crystal & symmetry & system & method & remark & result & experiment \\
\hline
Cs$_2$NaBP$_2$ & C2/m & - & r2SCAN+rVV10 & - & nearest neighbours (B–P) 1.77 Å; nearest neighbours (Na–P) 2.90 Å; nearest neighbours (Cs–B) 3.36 Å & - \\
Ba$_2$SrIn$_2$As$_4$ & C2/m & - & r2SCAN with spin–orbit coupling & The undoped crystal's own electrons and holes change the coefficient by 10 μV/K or more up to 10¹⁸ per cm³ at 600 K and up to 10¹⁹ at 900 K, and the second set's often at heavier doping and lower temperature too. Those values, of which some even have their sign reversed, hang on the gap, and on giving electrons and holes the same relaxation time. r2SCAN usually makes a gap too narrow. HSE06 gives these bands a gap of 0.73 eV & undoped conductivity over relaxation time (third, 300 K) 0.00011 ×10¹⁸ per Ω m s; undoped conductivity over relaxation time (third, 600 K) 0.025 ×10¹⁸ per Ω m s; undoped conductivity over relaxation time (third, 900 K) 0.17 ×10¹⁸ per Ω m s & - \\
amorphous As5S76Se19 & - & - & r2SCAN+rVV10 & a learned potential made the glass & density 2.573 g/cm³; Young's modulus 10.206 GPa; mean coordination 2.047; mean bond length 2.144 Å; formation energy 0.074 eV/atom & - \\
UV3O10 & P-1 & - & r2SCAN+U & without LO-TO splitting & highest zone-center phonon 992 cm⁻¹ & - \\
Cs$_2$InTiBr$_6$ & C2/m & - & r2SCAN+U+rVV10 & - & formation energy -1.55 eV per atom & - \\
Ho5Ni2Bi & I4/mcm & - & r2SCAN & - & mean Bader charge (Ho) 1.17 e; mean Bader charge (Ni) -1.94 e; mean Bader charge (Bi) -1.95 e & - \\
HfSnSb & P4/nmm & - & r2SCAN & - & elastic constant (C11) 164 GPa; elastic constant (C12) 77.9 GPa; elastic constant (C13) 48.1 GPa; elastic constant (C33) 192 GPa; elastic constant (C44) 39.4 GPa; elastic constant (C66) 96.7 GPa & - \\
indium vanadate-V & - & - & r2SCAN & without LO-TO splitting & highest zone-center phonon 827 cm⁻¹ & InVO4 (Cmcm): highest zone-centre phonon 918 cm⁻¹ (Raman) \\
Y$_2$CSb & P6$_3$/mmc & - & r2SCAN & - & interband ε2 (3 eV) 6.6; interband ε2 (5 eV) 8.4 & - \\
LiCuSi & Pnma & - & PBEsol & - & calculated band gap 0.00 eV & - \\
Rb$_2$NaInF$_6$ & Fm$\bar{3}$m & - & r2SCAN & - & density 4.33 g/cm³; energy above competing phases -49 meV/atom; cohesive energy 4.04 eV/atom & - \\
stannite Ag$_2$CdGeSe$_4$ & - & - & HSE06 & - & lattice thermal conductivity in its best direction at 300 K by the Boltzmann equation in HSE06 0.95 W/(m K); rise in the lattice thermal conductivity in HSE06 at 300 K with one isotope of each element 0.9 % & - \\
Nb4SiSe8 & R3m & - & r2SCAN & - & field gradient Vzz (Si) 0.96 ×10²¹ V/m²; field gradient's asymmetry (Si) 0.00 & - \\
SrSnV$_2$O$_8$ & C2/c & Li on the Sr site & r2SCAN with HSE06 band edges & further charges may be stable & zero phonon line (electron capture at charge 0) 3.63 eV; relaxation energy (electron capture at charge 0) 0.85 eV; mean phonon energy (electron capture at charge 0) 80 meV; lower bound on the Huang Rhys factor (electron capture at charge 0) 10.6; classical barrier to nonradiative capture (electron capture at charge 0) 2.28 eV; emission peak if radiative (electron capture at charge 0) 2.78 eV & - \\
KPbMnBr$_6$ & P$\bar{3}$1c & - & r2SCAN+U+rVV10 & - & magnetic moment 0.44 μB per atom & - \\
MgHgS2 & Cm & at 300 K & r2SCAN & - & frequency below which heat is carried (50%) 91 cm-1; frequency below which heat is carried (90%) 148 cm-1 & - \\